TiMo₄ [R3̄m]
functional: r2SCAN meta-GGA
plasma energy ħω_p: 5.7 eV
Fermi velocity vF (rms): 0.66 ×10⁶ m/s
ħω_ln: 23 meV
root-mean-square phonon energy ħω_2 weighted by electron–phonon coupling: 26 meV
product λ⟨ω²⟩ of electron-phonon coupling strength and mean-square phonon energy: 150 meV²
energy below which phonons contribute 50% of the EPC constant λ: 25 meV

ScSeI [Pmmn]
functional: r2SCAN+rVV10
mh* (DOS): 0.59 mₑ
effective density of states in the valence band at 300 K: 1.1e+19 cm^-3
E(VB) − E(VB−1): 0.11 eV

Pd₅Cu₂Au₄ [C2/m]
functional: r2SCAN meta-GGA
ωp: 4.44 eV
root-mean-square Fermi velocity: 4.87 ×10⁵ m/s
interconnect figure of merit ρλ: 14.6 ×10⁻¹⁶ Ω m²
ωp,min: 4.14 eV
ωp,max: 4.92 eV
best-axis ρλ: 12.0 ×10⁻¹⁶ Ω m²

Rh₄CuGa₃ [Pmmm]
functional: r2SCAN meta-GGA
mean ε2 over 800–2500 nm (interband only, no Drude term): 28

Au3Cu [Pm-3m], -1% biaxial strain in the (111) plane
functional: r2SCAN meta-GGA
cell volume per atom: 16.1 Å3/atom
lab value: unstrained Au3Cu (Pm-3m): volume 15.58 Å³/atom (diffraction)

MnPtGeO₆ [P3̄1c]
functional: r2SCAN+U
Curie temperature (Tc): 37 K
mean-field ordering temperature: 47 K
ΘCW: 47 K
magnon bandwidth: 12 meV
spin-wave stiffness coefficient: 32 meV Å²
exchange constant A: 0.44 pJ/m

Y₂PdPb [P2₁/m]
functional: DFT (PBEsol)
density of states within about 0.4 eV of the Fermi energy: 0.546 states/eV per atom

MnPt₂ [Immm]
functional: r2SCAN meta-GGA
remark: not the ground state
volumetric mass density: 16.34 g cm⁻³
mean nearest-neighbor separation: 2.719 Å
lattice parameter a: 2.790 Å
b: 3.744 Å
lattice constant c: 8.660 Å
⟨dNN⟩ (Mn site, 12-fold coordination): 2.767 Å

ScMgNi2 [Fm-3m]
functional: r2SCAN meta-GGA
remark: metallic, and in good metals electrons carry most of the heat
bulk/shear modulus ratio: 2.65
longitudinal acoustic velocity: 5.53 km/s
sound velocity vT (shear mode): 2.77 km/s
average acoustic velocity: 3.11 km/s
Debye temperature TD: 378 K
minimum lattice thermal conductivity: 1.0 W/mK

CaNiSi [P4/nmm]
functional: r2SCAN meta-GGA
area-averaged γ of the equilibrium crystal shape (ECS): 0.81 J m-2
Wulff area fraction of the main facet family: 46 %
particle flatness (Wulff model): 1.97
crystal elongation from the Wulff construction: 1
equilibrium morphology sphericity: 0.84
E_form (5 nm NP): -0.448 eV/atom

Ca₆As₃O₂ [I4/mmm], Caᵢ× defect, 33-atom cell, from the pure elements
functional: MS-B86bl
remark: doubtful: it includes the strain energy of another functional's geometry
E_form: -1.01 eV

HgMoSe₂ [R3m]
functional: r2SCAN+rVV10
cell volume per atom: 22.4 Å3/atom

Ba3V2O8 [R-3m], Fe on V's site
functional: r2SCAN with HSE06 band edges
remark: further charges may be stable
transition level ε(+1/0) measured from the VBM: 2.24 eV
transition level ε(+1/0) measured down from the CBM: 3.14 eV
transition level ε(0/−1) measured from the VBM: 2.90 eV
transition level ε(0/−1) measured down from the CBM: 2.48 eV

Ti₅Mo₄ [P3̄m1], -2.4% biaxial strain in the (10-10) plane
functional: r2SCAN meta-GGA
computed Eg: 0.00 eV

FePt₉Ga₂ [P4/mmm]
functional: r2SCAN meta-GGA
average Fe Bader charge: 1.07 e
average Pt Bader charge: -0.34 e
average Ga Bader charge: 0.99 e

BaCuFeF7 [Cc]
functional: r2SCAN+U
average Ba Bader charge: 1.78 e
average Cu Bader charge: 1.44 e
average Fe Bader charge: 2.14 e
average F Bader charge: -0.76 e